Computed values

Be2TeS in I-42d
functional: r²SCAN
κL along the highest-κ direction at 300 K (r2SCAN, BTE): 34.63 W/m·K

rutile germania, gap: G0W0, wavelength: 589, thickness: 500
functional: r2SCAN with independent particles and G0W0's gap
difference in optical absorption threshold between polarizations: 0.88 eV
absorption coefficient at 589 nm: 0.00 per μm
theoretical maximum solar cell efficiency for a film 500 nm thick: 0.0 %
high-frequency dielectric constant ε∞ in the independent-particle approximation: 3.52
Abbe number: 63.6
experiment: electronic permittivity 4.4 (along c)

Gd3Bi5O12 in I-43m
functional: r²SCAN
abs(m_spin) on Gd (SOC): 6.83 μB
net spin moment μS from a spin-orbit calculation: 6.97 μB per formula unit

Ca2Rh2CuSi3 in Amm2
functional: r²SCAN
shear modulus: 65.0 GPa
E: 164 GPa
transverse contraction ratio: 0.26
theoretical density: 5.12 g/cc
bulk modulus of elasticity: 113 GPa
universal anisotropy factor AU: 0.13

Cs2Pd2UTe4 in C2/m
functional: r2SCAN+rVV10
calculated energy gap including spin-orbit interaction: 0.00 eV

MgGaVO4 in P4_1
functional: r2SCAN+U
electron m* (∥ c): 15 m0

SrLaGaO4 in I4mm
functional: r²SCAN
n(La 5d) per atom summed over filled states: 1.2
mean energy of the filled lanthanum 5d states measured from the valence band edge: -1.87 eV
n(La 4f) per atom summed over filled states: 0.2
mean energy of the filled lanthanum 4f states measured from the valence band edge: -1.15 eV
n(Ga 4s) per atom summed over filled states: 0.5
mean energy of the filled gallium 4s states measured from the valence band edge: -5.68 eV

TaTeS in P2_1/m
functional: r2SCAN+rVV10
n(S 3p) per atom summed over filled states: 4.4
occupied S 3p band centre relative to EF: -4.08 eV